* HfZrSSe₃ (Pm, monoclinic): rev-vdW-DF2 calculated electronic band gap 0.34 eV
* Cu12Sb4S13 (I-43m): r2SCAN+D3 E_form -0.30 eV per atom; vs measured: formation enthalpy = -929.8 kJ/mol (powder, 298 K, EMF with a Cu+ solid electrolyte)
* PrCoSb2 (P4/nmm): r2SCAN meta-GGA (remark: 4f moments left out) slope of ln(magnetic moment) vs. ln(volume) 1.12, bulk modulus (K) 71.9 GPa
* Rb₂UPo₃ (C2/m, monoclinic): r2SCAN+rVV10 energy above the convex hull 0.0 meV/atom, atomization energy per atom 3.46 eV per atom, ρ_calc 6.70 g cm⁻³, ΔH_f (incl. SOC) -0.897 eV per atom
* Ba₃Ga₂SnO₈ (P3̄m1, trigonal): r2SCAN meta-GGA energy above the convex hull 66 meV/atom, atomization energy per atom 5.17 eV per atom, ρ_calc 6.13 g cm⁻³, ΔH_f (incl. SOC) -2.471 eV per atom
* Ba₂PuS₆ (P4₂/nmc, tetragonal): r2SCAN+rVV10 energy separation to the next valence band of the same spin 0.00 eV
* Cu₃POSe₃ (Cm, monoclinic), holes in the valence band: r2SCAN+SOC (remark: The undoped crystal's own electrons and holes change the coefficient by 10 μV/K or more up to 10¹⁸ per cm³ at 600 K and up to 10¹⁹ at 900 K, and the second set's often at heavier doping and lower temperature too. Those values, of which some even have their sign reversed, hang on the gap, and on giving electrons and holes the same relaxation time. r2SCAN usually makes a gap too narrow. HSE06 gives these bands a gap of 1.28 eV) thermopower S with 1e+18 carriers/cm³ at 600 K 437 μV K⁻¹, thermopower S with 1e+19 carriers/cm³ at 600 K 356 μV K⁻¹, thermopower S with 1e+20 carriers/cm³ at 600 K 178 μV K⁻¹, thermopower S with 1e+21 carriers/cm³ at 600 K 70 μV K⁻¹
* GdZnAsO (R-3m): SevenNet-0 (machine-learned potential) volume per atom 18.2 Å^3/atom
* ZnIn₂SnO₆ (R3, rhombohedral), at 600 K: r2SCAN meta-GGA 50% thermal conductivity accumulation frequency 58 cm^-1, 90% thermal conductivity accumulation frequency 158 cm^-1
* YBi₂O₄Br (P4/mmm, tetragonal), electron transport: r2SCAN+SOC thermopower S with 1e+18 carriers/cm³ at 600 K -436 μV K⁻¹, thermopower S with 1e+19 carriers/cm³ at 600 K -243 μV K⁻¹, thermopower S with 1e+20 carriers/cm³ at 600 K -89 μV K⁻¹
* Hf5Ru8In5 (Cmmm): r2SCAN meta-GGA signed distance to the hull of all other phases (positive above) 68 meV/atom, D(E_F) 0.23 per eV per atom
* Y2Pd4Sn (R-3m), (10-11) surface, 3.9 Å film: WC electronic density of states near the Fermi level (within about 0.2 eV) 0.582 states/eV per atom
* Ti₂NbFe (P4/mmm, tetragonal): r2SCAN meta-GGA net magnetic moment μ 0.07 μB/atom
* Mg₆NiCoO₈ (P4/mmm, tetragonal): r2SCAN meta-GGA AFM–PM transition temperature T_N 413 K, magnetic ordering temperature in the mean-field approximation 579 K, Curie-Weiss temperature θ_CW -515 K, magnon bandwidth 187 meV, maximum spin-wave velocity 44 km/s
* GdNi₄Si (Cmmm, orthorhombic): r2SCAN meta-GGA shear modulus μ 75.0 GPa, Young's modulus 196 GPa, Poisson's ratio σ 0.30, ρ_calc 8.66 g cm⁻³, bulk modulus (K) 165 GPa, A^U 0.17
* TaNi₆Zn (P4/mmm, tetragonal): r2SCAN meta-GGA CIELAB lightness L* 85, colour parameter a* 2, CIELAB b* (+ yellow, − blue) 5, CIELAB chroma 6
* Cd₄STe₃ (Pmn2₁, orthorhombic): HSE06 hybrid DFT ω_max(Γ) of the simulation cell 255.6 cm^-1
* Li₂PbCrO₄ (I4̄2m, tetragonal): AM05+U harmonic mean of the directional hole effective masses 0.365 m₀, largest atomic spin magnetic moment 2.019 μ_B
* Dy₅Ho₃N₈ (R3̄m, rhombohedral): r2SCAN meta-GGA energy separation between the two highest valence bands 0.00 eV
* SrCa3Br8 (R-3m): r2SCAN+rVV10 m_e* (∥ ab) 0.76 m₀, electron effective mass along the c axis 1.1 m₀
* ZnMoTeO₆ (P2₁2₁2, orthorhombic), electron transport: r2SCAN+SOC thermopower S with 1e+18 carriers/cm³ at 600 K -740 μV K⁻¹, thermopower S with 1e+19 carriers/cm³ at 600 K -542 μV K⁻¹, thermopower S with 1e+20 carriers/cm³ at 600 K -345 μV K⁻¹, thermopower S with 1e+21 carriers/cm³ at 600 K -161 μV K⁻¹
* Sn6Te3SeS2 (C2/m): r2SCAN+rVV10 shear modulus μ 29.0 GPa, Young's modulus 73.2 GPa, Poisson's ratio σ 0.26, ρ_calc 6.08 g cm⁻³, bulk modulus (K) 50.5 GPa, A^U 2.5
* quartz (silicon(IV) oxide) (P3₂21, trigonal), Hf-Cu pair (Hf_{Si}–Cuᵢ): r2SCAN meta-GGA (2+/+) level relative to the valence band maximum 0.59 eV
* AuV₃O₉ (C2/c, monoclinic): r2SCAN meta-GGA r2SCAN band gap before spin-orbit correction 1.78 eV
* La₂₁Fe₈C₁₂Sb₇ (Fm3̄m, cubic): r2SCAN meta-GGA magnitude of the Fe spin magnetic moment with spin-orbit coupling 1.71 μ_B
* InSc₃O₆ (Cm, monoclinic), on the lattice of InGa3O6: TPSS calculated electronic band gap 3.75 eV
* MnCrOF₂ (P1, triclinic): r2SCAN+U maximum on-site magnetic moment 4.25 μ_B, magnetic polarization J 0.00 T, energy change from FM to the most stable non-FM ordering -107 meV per magnetic atom
* cubic ReO3 (Pm-3m), at 3 GPa: PET-OMAD-S (machine-learned potential) (remark: without LO-TO splitting) top zone-centre optical mode 734 cm^-1
* TlNb₆Se₈ (P3̄, trigonal): r2SCAN meta-GGA electrical resistivity at 300 K 267.8 uOhm cm
* CoInAs (Pmn2₁, orthorhombic): r2SCAN meta-GGA mean Bader basin volume V_Bader of Co 13.4 Å³, mean Bader basin volume V_Bader of In 22.3 Å³, mean Bader basin volume V_Bader of As 21.2 Å³
* BaAg2Sn2 (C2/m): r2SCAN meta-GGA average interband ε₂ between 800 and 2500 nm 10
* Ba₃(PSe₄)(PO₄) (P1̄, triclinic), at 300 K: r2SCAN meta-GGA lattice thermal conductivity along the a axis within a single 100 nm grain 0.40 W/mK, lattice thermal conductivity κ_L of an individual 100 nm crystallite along the b axis 0.48 W/mK, κ_L along c in a single 100 nm grain 0.32 W/mK